{"compound": "Eu1 La1 Pt2", "space_group": "No. 38", "system": "151Eu Mössbauer spectrum", "method": "r²SCAN", "Eu isomer shift relative to EuF₃ [mm/s]": -4.5, "europium nuclear quadrupole coupling e²Qq [mm/s]": -1.56, "principal component of the electric field gradient at the europium site [×10²¹ V/m²]": -1.24, "EFG asymmetry (Eu)": 0.69}
{"compound": "Cu2MgSiSe2S2", "space_group": "C2", "method": "r²SCAN", "shear modulus of elasticity [GPa]": 29.1, "Young's modulus E [GPa]": 77.1, "Poisson's ratio": 0.33, "theoretical density [g/cc]": 4.13, "bulk modulus B [GPa]": 73.3, "universal elastic anisotropy (AU)": 0.77}
{"compound": "gray As", "space_group": "No. 166", "method": "LDA", "volume per atom [Å^3/atom]": 20.4, "experiment": "volume 21.52 Å³/atom (299 K, diffraction)"}
{"compound": "La2 N4 Y3", "space_group": "No. 12", "method": "r²SCAN", "mean net atomic charge of La from Bader analysis [e]": 1.25, "mean net atomic charge of Y from Bader analysis [e]": 1.73, "mean net atomic charge of N from Bader analysis [e]": -1.93}
{"compound": "Al4 O7 Sr1", "space_group": "No. 15", "method": "r²SCAN", "volume per atom [Å^3/atom]": 13.1, "experiment": "volume 13.03 Å³/atom (diffraction)"}
{"compound": "Cl4 Fr3 Tl1", "space_group": "No. 13", "method": "r2SCAN+rVV10", "shortest Tl–Cl bond length [Å]": 3.23, "shortest Fr–Cl bond length [Å]": 3.42}
{"compound": "As3 Y2 Zr1", "space_group": "No. 139", "system": "(110) face, 8.4 Å slab", "method": "r²SCAN", "D(E) averaged from about 0.2 eV below to about 0.2 eV above EF [states/eV per atom]": 0.270}
{"compound": "Cd2(SeO3)(SeO4)", "space_group": "Cm", "method": "r2SCANh", "E_f [eV per atom]": -0.99}